Calculated properties

crystal  symmetry  case  functional  remark  average volume per atom [Å³/atom]  measured
Hf$_3$Rh$_6$ZnGa$_2$  Immm, No. 71  -  r2SCAN meta-GGA  -  15  -
SrPd$_2$Ge$_2$  I4/mmm, No. 139  -  r²SCAN+SOC  -  20  -
MoAlO$_2$  R$\bar{3}$m, No. 166  -  PET-OMAD-S (machine-learned potential)  -  11  -
pyrite-type FeTe$_2$  -  -  r2SCAN meta-GGA  -  21  FeTe2 (Pnnm): volume = 21.44 Å³/atom (diffraction)
La$_2$SnO$_2$  I4/mmm, No. 139  -  HSE06 hybrid DFT  -  24  -
Cd$_2$Ge$_3$O$_8$  C2/m, No. 12  +1.2% [100] uniaxial strain  CHGNet 0.3.0 (machine-learned potential)  -  12  -
Ga$_3$PBiSb  P3m1, No. 156  -  DFT-LDA  -  26  -
LaSnSbO6  P312, No. 149  -  r2SCAN meta-GGA  -  14  -
NaZn$_2$AlSe$_3$S  Cm, No. 8  -  DFT-LDA  -  23  -
Cu$_2$ScO$_4$  C2/c, No. 15  -  r²SCAN+U  -  10  -
PtPd$_7$  Cmmm, No. 65  +3% [001] uniaxial strain  GGA-PBEsol  -  15  -
Sc$_3$Zr$_2$  R$\bar{3}$m, No. 166  -  r2SCAN meta-GGA  -  24  -
AgRhF$_4$  P2$_1$/c, No. 14  -  r2SCAN meta-GGA  -  13  -
Ti2CSb  P63/mmc  -  r2SCAN meta-GGA  -  15  -
La$_2$Ni$_9$Ge  Cmmm, No. 65  -  r2SCAN meta-GGA  -  14  -
Mn6GePo4  P4/nmm  -  r²SCAN+rVV10  -  27  -
Pb2NiF6  P-3m1  -  r²SCAN+U+rVV10  -  13  -
PrClF2  P21/m  -  r2SCAN meta-GGA  -  18  -
Na$_3$GdI$_6$  C2, No. 5  -  r²SCAN+rVV10  -  38  -
ilmenite TiNiO3  R-3  -  MACE-MPA-0 (machine-learned potential)  not the ground state  10  volume = 10.08 Å³/atom (diffraction)
TiIrCoCu  F$\bar{4}$3m, No. 216  -  vdW-DF-cx  -  13  -
C$_{11}$H$_8$FNO  P$\bar{1}$, No. 2  -  r²SCAN+rVV10  -  9  volume = 10.22 Å³/atom (293 K, diffraction)
hexagonal MnNiGa  P6$_3$/mmc, No. 194  -  r2SCAN meta-GGA  -  13  -
Rb$_2$PtTe$_2$  Immm, No. 71  -  r²SCAN+rVV10  -  34  -